- orthorhombic lead oxide PbO (Pnma, #62): HSE06 calculated band-gap energy 2.5 eV; vs measured: PbO (tetragonal, P4/nmm): band gap = 1.9 eV (indirect)
- cubic Rb (Im-3m, #229), -0.8% isotropic strain within the (001) plane: PBEsol calculated band-gap energy 0.0 eV; vs measured: unstrained Rb (Im-3m): band gap = 0 eV (a metal, no gap)
- triclinic NbSeS3 (P1, #1): HSE06 calculated band-gap energy 1.0 eV
- rhombohedral barium nitride Ba2N (R-3m, #166), +2.4% isotropic strain within the (0001) plane: PBEsol calculated band-gap energy 0.0 eV; vs measured: unstrained Ba2N (R-3m): band gap = 0 eV (metallic, no gap)
- hexagonal cesium sodium aluminum fluoride Cs2NaAlF6 (P-6m2, #187): HSE06 calculated band-gap energy 7.3 eV
- CuInCl4 (I-4): HSE06 calculated band-gap energy 2.8 eV
- tetragonal ordered Na0.5Li0.5Br (P4/mmm, #123): r2SCANh calculated band-gap energy 6.0 eV
- rhombohedral RbO3Cl (R3m, #160): HSE06@PBE calculated band-gap energy 6.9 eV
- trigonal InSnSbO6 (P312, #149): HSE06 calculated band-gap energy 3.1 eV
- cubic Na4H3I (Pm-3m, #221): HSE06@PBE calculated band-gap energy 3.9 eV
- monoclinic AlB3O6 (C2, #5): HSE06 calculated band-gap energy 7.4 eV
- hexagonal barium nickel iridium iodide Ba2NiIrI (P-6m2, #187): r2SCAN+rVV10 calculated band-gap energy 0.0 eV